{"compound": "K3La3PuO8", "space_group": "R-3m", "method": "r2SCAN", "magnetisation [T]": 0.16}
{"compound": "Cl12Cs7Np3O6", "space_group": "I-43d", "method": "r²SCAN+rVV10", "magnetisation [T]": 0.057, "spin polarisation at Fermi level [%]": 100}
{"compound": "Co2FeAl", "space_group": "P4/mmm", "lab value": "Co2FeAl (Fm-3m): saturation magnetisation = 1.23 T (bulk)", "method": "r2SCAN", "magnetisation [T]": 1.32, "spin polarisation at Fermi level [%]": 55}
{"compound": "CH4EuNaO7P2", "space_group": "P21/c", "method": "r²SCAN+rVV10", "magnetisation [T]": 0.42}
{"compound": "C4H8Cl2CoO2", "space_group": "C2/c", "method": "r²SCAN+rVV10", "magnetisation [T]": 0.20}
{"compound": "CaGe2O7V", "space_group": "C2", "method": "r²SCAN+U", "magnetisation [T]": 0.087}
{"compound": "Fe3Zn5", "space_group": "Cmmm", "method": "r2SCAN", "magnetisation [T]": 0.83, "spin polarisation at Fermi level [%]": -12}
{"compound": "FeCo4Ga5", "space_group": "P4/mmm", "method": "r2SCAN", "magnetisation [T]": 0.003, "spin polarisation at Fermi level [%]": -2}
{"compound": "ordered CrTeI0.5Br0.5", "space_group": "Pmm2", "method": "r²SCAN+rVV10", "magnetisation [T]": 0.42, "spin polarisation at Fermi level [%]": 65}
{"compound": "Au6Ce3Sn5", "space_group": "Pmmn", "method": "r2SCAN", "magnetisation [T]": 0.041, "spin polarisation at Fermi level [%]": 3}
{"compound": "PdS6Ta3", "space_group": "P63/mcm", "method": "r2SCAN", "magnetisation [T]": 0.053, "spin polarisation at Fermi level [%]": 7}
{"compound": "CoNi6Al", "space_group": "P4/mmm", "method": "r2SCAN", "magnetisation [T]": 0.72, "spin polarisation at Fermi level [%]": -63}
{"compound": "CrKSe2", "space_group": "R-3m", "lab value": "saturation moment per atom = 0.6825 μB (in a saturating field, 2 K, vibrating-sample magnetometry)", "method": "r2SCAN", "magnetisation [T]": 0.37}
{"compound": "AuBa2NpS5", "space_group": "Cmc21", "method": "r²SCAN+rVV10", "magnetisation [T]": 0.013, "spin polarisation at Fermi level [%]": 38}
{"compound": "AlCoNiZr", "space_group": "F-43m", "method": "r2SCAN", "magnetisation [T]": 0.41, "spin polarisation at Fermi level [%]": 91}
{"compound": "Mn2RhV3", "space_group": "P4/mmm", "method": "r2SCAN", "magnetisation [T]": 0.10, "spin polarisation at Fermi level [%]": 8}
{"compound": "CuF9Na2Rb3", "space_group": "P-3m1", "method": "r2SCAN", "magnetisation [T]": 0.14, "spin polarisation at Fermi level [%]": 0.0}
{"compound": "CoLa4Mg3", "space_group": "P4/mmm", "method": "r2SCAN", "magnetisation [T]": 0.062, "spin polarisation at Fermi level [%]": 16}
{"compound": "CsF6MoZn", "space_group": "Imma", "method": "r²SCAN+U", "magnetisation [T]": 0.23}
{"compound": "LaYFe10", "space_group": "Pmmm", "method": "r2SCAN", "magnetisation [T]": 1.55, "spin polarisation at Fermi level [%]": -62}
{"compound": "Cr2CsO8Ti", "space_group": "C2/m", "method": "r²SCAN+U", "magnetisation [T]": 0.056, "spin polarisation at Fermi level [%]": 100}
{"compound": "Fe6MnV", "space_group": "Pm-3", "method": "r2SCAN", "magnetisation [T]": 1.34, "spin polarisation at Fermi level [%]": -45}
{"compound": "Ce6TaO12", "space_group": "R-3", "method": "r²SCAN+U", "magnetisation [T]": 0.20, "spin polarisation at Fermi level [%]": 100}
{"compound": "CrFeO5Y", "space_group": "P21/c", "method": "r²SCAN+U", "magnetisation [T]": 0.39}
{"compound": "F8HgK3Li2", "space_group": "P-3m1", "method": "r2SCAN", "magnetisation [T]": 0.053, "spin polarisation at Fermi level [%]": -100}
{"compound": "FeIrNb14", "space_group": "P4/mmm", "method": "r2SCAN", "magnetisation [T]": 0.034, "spin polarisation at Fermi level [%]": -7}
{"compound": "LiCuSbO4", "space_group": "Imma", "method": "r2SCAN", "magnetisation [T]": 0.15}
{"compound": "RbAgPuCl5", "space_group": "C2/c", "method": "r²SCAN+U", "magnetisation [T]": 0.22}
{"compound": "ordered Sr0.5Ca3.5Mn3AlO10", "space_group": "P1", "method": "r²SCAN+U", "magnetisation [T]": 0.21}
{"compound": "F6InMnMo", "space_group": "P-31c", "method": "r²SCAN+U", "magnetisation [T]": 0.58}
{"compound": "C22H34Co2N2O20", "space_group": "P-1", "method": "r²SCAN+rVV10", "magnetisation [T]": 0.10}
{"compound": "YNi4Au", "space_group": "F-43m", "method": "r2SCAN", "magnetisation [T]": 0.19, "spin polarisation at Fermi level [%]": -72}